AlB2-type CrB2 (P6/mmm): calculated and measured properties

Bulk modulus. Calculations give 239 GPa with revPBE, 247 GPa with BEEF-vdW, 277 GPa with PBE+D3, 271.3 GPa with DFT (PBEsol), 232 GPa with r2SCAN+rVV10, 244 GPa with PBE0, 227 GPa with r2SCAN meta-GGA, 258 GPa with DFT (PBE), 231.1 GPa with HSE06 hybrid DFT, 217 GPa with B3LYP, Reuss's bound, as under hydrostatic pressure, 226 GPa with BLYP, 263 GPa with rev-vdW-DF2, 296 GPa with DFT-LDA and 234 GPa with RPBE. In the lab it is 228 GPa and 230 GPa (powder, high-pressure X-ray diffraction).

Shear modulus. Calculations give 202 GPa with r2SCAN+rVV10, 174 GPa with DFT-LDA, 215 GPa with revPBE+D3, 198 GPa with r2SCANh, 215 GPa with PBE0, 41.83 GPa with SevenNet-0 (machine-learned potential), 198 GPa with r2SCAN meta-GGA, 206 GPa with PBE+D3, 212.3 GPa with HSE06 hybrid DFT, 147.5 GPa with DFT (PBEsol), 206 GPa with r2SCAN+D4, 191 GPa with DFT (PBE), 214 GPa with LAK and 187 GPa with rVV10. In the lab it is 175 GPa (single crystal, 300 K, rectangular parallelepiped resonance).

Heat capacity at 300 K. Calculations give 48 J/(K mol CrB2) with r2SCAN, quasi-harmonic to first order, at constant pressure, with the electrons' part, if any and 48 J/(K mol CrB2) with r2SCAN meta-GGA. Experiment gives 52.5 J/(mol K) (heat capacity) and 12.809 cal/(mol K) (heat capacity, 298 K).

C33. Calculations give 400 GPa with DFT-LDA, 416 GPa with r2SCAN+D3, 443 GPa with rev-vdW-DF2, 397.3 GPa with r2SCAN meta-GGA, 419 GPa with AM05, 227.2 GPa with DFT (PBEsol), 400 GPa with PBE0, 362 GPa with PET-OMat-S (machine-learned potential), 394 GPa with HSE06 hybrid DFT, 442 GPa with DFT (PBE), 396 GPa with RPBE, 387 GPa with r2SCANh, 431 GPa with rVV10 and 181.8 GPa with CHGNet 0.3.0 (machine-learned potential). Experiment gives 343.3 GPa (single crystal, 300 K, rectangular parallelepiped resonance).

C66. Calculations give 186 GPa with DFT-LDA, 279 GPa with HSEsol, 271 GPa with r2SCAN+D3, 281 GPa with MS2, 255 GPa with revPBE+D3, 231 GPa with rVV10, 160 GPa with AM05, 236 GPa with DFT (PBE), 271 GPa with HSE06 hybrid DFT, 240 GPa with DFT (PBEsol), 263 GPa with r2SCAN meta-GGA, 268 GPa with LAK, 275 GPa with PBE0 and 238 GPa with vdW-DF3-opt2. In the lab it is 233.2 GPa (single crystal, 300 K, rectangular parallelepiped resonance).

Band gap. Calculations give 0.00 eV with TPSS, 0.00 eV with BLYP+SOC, 0.00 eV with HSEsol, 0.00 eV with OFR2, 0.00 eV with LAK, 0.00 eV with SCAN, 0.00 eV with DFT (PBEsol), 0.00 eV with optB86b-vdW, 0.00 eV with TM, 0.00 eV with SOGGA, 0.00 eV with WC, 0.00 eV with DFT (PBE), 0.00 eV with HSE06 hybrid DFT and 0.00 eV with r2SCAN meta-GGA. Experiment gives 0 eV (a metal, no gap).